Calculated properties

Q: What does PBEsol give for Sn2GeSi in Fmm2?
A: The volume is 22 Å³/atom.

Task: estimate the PBEsol result for the (11-20) surface of TaGe2Sb in R3m (5.5 Å film).
Answer: surface energy 0.9 J/m2

Task: estimate the r2SCAN+rVV10 result for Pb2OIF in Cmme.
Answer: density 8.20 g/cm³, energy above competing phases -48 meV/atom and cohesive energy 3.88 eV/atom

Task: estimate the r2SCAN result for hexagonal Mn1 S1 in P6_3/mmc, hexagonal.
Answer: largest atomic moment 4.24 μB, magnetisation 0.00 T and lead of parallel spins over the best other order -221 meV per magnetic atom
Measurements on Mn1 S1 (α, Fm-3m) find an ordered moment of 5 μB (for Mn, 4.2 K).

Task: estimate the SevenNet-l3i5 (machine-learned potential) result for rock-salt TaC in Fm-3m, cubic (biaxially strained by -0.5% in the (001) plane).
Answer: volume 11 Å³/atom
Measurements on unstrained TaC (Fm-3m) find a volume of 11.04 Å³/atom (diffraction).

Q: What does PBE+D2 give for a 2D sheet of Cl1 Zr1 (remark: doubtful)?
A: The density of states within about 0.2 eV of the Fermi level is 0.243 states/eV per atom.

Q: What does PBEsol give for triclinic Cl7 Ge2 Li3 in P1, triclinic?
A: The volume is 20 Å³/atom.

Q: What does PBE give for rhombohedral Hf4 Mg1 Os1 Rh4 in R-3m, rhombohedral?
A: The density is 13.03 g/cm³, the energy above competing phases is 12 meV/atom, the cohesive energy is 6.65 eV/atom and the states at Fermi level is 0.52 per eV per atom.

Task: estimate the PET-MAD-S 1.6+D3(BJ) (machine-learned potential) result for rhombohedral Ge1 N2 Zn1 in R-3m, rhombohedral (remark: doubtful).
Answer: mean lattice thermal conductivity at 300 K 7.092 W/(m K), lattice thermal conductivity across the c axis at 300 K 7.919 W/(m K), lattice thermal conductivity along the c axis at 300 K 5.440 W/(m K) and mean lattice thermal conductivity at 300 K with a single isotope of each element 7.210 W/(m K)

Task: estimate the r2SCAN result for Ba2PbBiO6 in Fm-3m.
Answer: formation energy -2.0 eV/atom

Task: estimate the HSE06 result for RbHgF4 in Cmmm.
Answer: calculated least direct gap 2.30 eV and density 5.30 g/cm³

Q: What does r2SCAN give for Ca2MnTcO6 in C2/m?
A: The density is 4.98 g/cm³, the energy above competing phases is 22 meV/atom and the cohesive energy is 5.58 eV/atom.

Q: What does HSE06 give for U3Sb2N2 in I4/mmm?
A: The magnetic moment is 0.9 μB/atom.

Q: What does r2SCAN+U, with Eu²⁺ and U = 5 eV give for Eu3Al2P4 in C2/c (U: 5, valence: 2)?
A: The position of the highest filled 4f level by r2SCAN+U is -1.1 eV and the position of the lowest empty 4f level by r2SCAN+U is 9.0 eV.

Q: What does r2SCAN give for rhombohedral Cs1 I1 O3 in R3m, rhombohedral (remark: without LO-TO splitting)?
A: The highest zone-center phonon is 768 cm-1.

Q: What does GLLB-SC give for 2H-SiC in P63mc (+1.5% biaxial strain in the (0001) plane)?
A: The calculated band gap is 4.0 eV.
Experimentally, unstrained SiC (2H, P63mc) has a band gap of 3.2 eV.